When SbYZr (I4/mmm) is calculated with r²SCAN, the density is 6.57 g/cm³, the cohesive energy is 5.06 eV/atom and the states at Fermi level is 0.92 per eV per atom. We ran PBEsol+DMFT at 600 K with a fixed double counting on Heusler Fe$_{2}$SbTi (double counting: fixed, kelvin: 600) and found that its magnetic ions' share of the states at the poorer edge of the gap by DMFT, taken as 0 if there is no gap or a wide band sets it is 0.0 %. We ran PET-MAD-S 1.6 (machine-learned potential) on BaAlGeH (P3m1) (at 2 GPa) and found that its lowest optical phonon at the zone centre (negative if imaginary) is 118.7 cm⁻¹. When C$_{2}$K$_{2}$Pd (P6$_{3}$/mmc) is calculated with r²SCAN, the volume is 24 Å³ per atom. We ran r²SCAN on NaO$_{6}$VW (P$\bar{1}$) and found that its density is 5.22 g/cm³, its energy above competing phases is 39 meV/atom and its cohesive energy is 5.80 eV/atom. We ran PET-OMAD-S (machine-learned potential) on zinc-blende InAs (F-43m) (at 3 GPa) and found that its volume is 27 Å³ per atom. When InAs (F-43m) at ambient pressure is measured, the volume is 27.79 Å³/atom (diffraction). We ran PET-MAD, anharmonic (SCPH), static frequency at 300 K, on a structure that the potential relaxed and DFT didn't on Al$_{2}$Sb$_{2}$Sn (Pnma) (temperature: 300) and found that its static frequency of the lowest optical mode at Γ at 300 K by SCPH in a learned potential is 26 cm⁻¹. When wurtzite CdS is calculated with GW (G0W0 from PBE), the computed band gap is 2.0 eV. Measurements on it find a band gap of 2.42 eV (hexagonal).